Formula, Symmetry, System, Method, Remark, Result, experiment
TlCdN₃O₆, R3, Vac_Tl, r²SCAN with HSE06 band edges, further charges may be stable, transition level above valence band (0/-1) 1.09 eV; transition level below conduction band (0/-1) 2.77 eV, -
YNaO₂, P6₃/mmc, -2% axial strain in the [11-20] direction, r²SCAN, -, volume 13.8 Å³/atom, unstrained YNaO2 (C2/c): volume = 13.62 Å³/atom (diffraction)
Ni₂Gd₂O₅, P4/mmm, -, r²SCAN+U, -, percent change of axes for 1 percent of volume (a) 0.23; percent change of axes for 1 percent of volume (c) 0.55, -
AlCe₃C, Pm-3m, -, r²SCAN, -, "electrons per atom (filled shells, C 2p) 2.9; band centre from the Fermi level (filled shells, C 2p) -2.07 eV", -
InCu₄Ca, F-43m, -, BLYP, -, density of states within about 0.2 eV of the Fermi level 0.476 states/eV per atom, -
NaYSn2Cl8, P2/m, -, r²SCAN+rVV10, -, mean Bader basin volume (Na) 9.4 Å³; mean Bader basin volume (Y) 14.0 Å³; mean Bader basin volume (Sn) 22.4 Å³; mean Bader basin volume (Cl) 33.9 Å³, -
Pd₃YSi, P4mm, -, r²SCAN, -, shear modulus 48.7 GPa; Young's modulus 131 GPa; Poisson ratio 0.34; density 8.22 g/cm³; hydrostatic bulk modulus 136 GPa; universal anisotropy index 0.20, -
InIrS, Pmn2₁, -, GGA-PBEsol, -, calculated band gap 0.42 eV, -
Mg₄TeSe₂S, P-4m2, "N_Se, in the growth environment that most promotes this defect", r²SCAN+rVV10 with HSE06 band edges, further charges may be stable, formation energy with Fermi level in mid gap 1.17 eV, -
1T-HfS₂, -, "Hᵢ, in the growth environment that most promotes this defect", r²SCAN+rVV10 with HSE06 band edges, -, formation energy with Fermi level in mid gap 0.97 eV, -
Pd₅TiSi (101) surface, P4/mmm, -, r²SCAN, -, surface energy 1.77 J/m2, -
InMgCa₄, C2/m, -, r²SCAN, -, elastic constant (C44) 23.4 GPa; elastic constant (C55) 21.9 GPa; elastic constant (C66) 24.3 GPa; elastic constant (C15) -8.6 GPa; elastic constant (C25) 3.0 GPa; elastic constant (C35) 4.6 GPa, -
CoSrO₃, Cmc2₁, -, r²SCAN+U, -, resistivity times mean free path along worst axis 121 ×10⁻¹⁶ Ω m²; spin polarisation of current 99 %, -
BiAg₃Rb₂KSb, R3m, -, GGA-PBEsol, -, density 5.522 g/cm³; mean distance to the nearest neighbour 3.098 Å; lattice constant a 6.287 Å; lattice constant c 22.78 Å; mean distance from the K site to its 18 nearest neighbours 4.105 Å, -
ScWN3, P21/m, "Sc on W's site, in equilibrium with the phases into which the crystal would decompose", r²SCAN with HSE06 band edges, further charges may be stable, formation energy with Fermi level at valence band top (charge +2) 0.71 eV; formation energy with Fermi level at valence band top (charge +1) 2.04 eV; formation energy with Fermi level at valence band top (charge 0) 3.70 eV; formation energy with Fermi level at valence band top (charge -1) 5.26 eV; formation energy with Fermi level at valence band top (charge -2) 7.17 eV, -
Sn₄SbP₂, R-3m, -, r²SCAN+rVV10, -, interband ε2 (0.5 eV) 55; interband ε2 (0.75 eV) 39; interband ε2 (1 eV) 66; interband ε2 (1.25 eV) 85; interband ε2 (1.5 eV) 88; interband ε2 (2 eV) 38, -
C5FeO5, C2/c, -, HSE06+D3, -, volume 15.9 Å³/atom, volume = 16.01 Å³/atom (diffraction)
Nb2In5, P4/mbm, "(100) surface, 10.0 Å film", OFR2, -, work function 4.11 eV, -
PdRhCaAs₂, I-4m2, -, r²SCAN, -, states at the Fermi level 0.75 per eV per atom, -
Ca2CoWO6, P21/c, at 600 K, r²SCAN+U, -, lattice thermal conductivity 2.6 W/(m K); isotopically pure lattice thermal conductivity 2.6 W/(m K); lattice thermal conductivity in 100 nm grains 2.3 W/(m K); lattice thermal diffusivity 0.78 mm²/s; isochoric heat capacity 3.31 MJ/(m³ K); heat capacity weighted anharmonic linewidth percent of frequency 5.3, -
Ni₂₅P₂₅Si₁₀W₄₀ glass, -, -, r²SCAN, a learned potential made the glass, Kubo-Greenwood resistivity at 300 K 218 μΩ cm, -
Ga₂S₃, Cmc2₁, -, r²SCAN, -, shear modulus 25 GPa; Young's modulus 60 GPa, -
Mo2AuC, R-3m, -, MACE-MPA-0 (machine-learned potential), -, bulk modulus 144 GPa, -
MnMgSe₂, P-4m2, -, r²SCAN+rVV10 and HSE06, -, electronic permittivity 4.79; ionic permittivity 2.37; refractive index 2.19; birefringence 0.023; reflectance below the gap 0.139; electronic polarisability 13.5 Å³ per formula unit, -
BaRhAsO6, P312, -, r²SCAN with spin–orbit coupling, -, magnetic anisotropy constant -5.04 MJ/m³; magnetic anisotropy energy -4.0 meV per magnetic atom, -
stillwellite-type PrGeBO₅, P3₁, -, GW (G₀W₀@r²SCAN), 4f levels left out, calculated least direct gap 7.18 eV; quasiparticle weight at valence top 0.80; quasiparticle weight at conduction bottom 0.84, -
C₁₆H₈Br₂N₂, Cc, -, r²SCAN+rVV10, -, energy above hull 397 meV/atom; cohesive energy 5.38 eV/atom; density 1.94 g/cm³, -
C26H28CdN4O8, P-1, -, r²SCAN+rVV10, -, elastic constant (C24) 0.8 GPa; elastic constant (C25) 1.8 GPa; elastic constant (C26) 1.5 GPa; elastic constant (C34) -8.0 GPa; elastic constant (C35) 6.2 GPa; elastic constant (C36) -2.2 GPa, -
Cu₂Sr₃As₄, C2/m, -, r²SCAN, -, colour CIELAB (L*) 72; colour CIELAB (a*) -1; colour CIELAB (b*) 1; colour CIELAB (C*) 1, -
YSc₃B₄O₁₂ (11-23) surface, R32, "O-terminated, with 2 O and B beneath, from the bulk band edges", HSE, -, surface ionization energy 7.89 eV, -
AlGaSrTe₄, P4/nbm, -, r²SCAN, -, lattice constant a 8.354 Å; lattice constant c 6.746 Å; density 4.901 g/cm³; mean distance to the nearest neighbour 2.765 Å; mean distance from Te to its 2 nearest neighbours 2.640 Å, -
Ba₂SbBr, R-3m, same cell size and shape as Ba₂BiBr, PBEsol+D3(BJ), doubtful: it relaxed to a cell whose proportions differ from the given one's by over 8%, calculated smallest direct gap 1.186 eV, -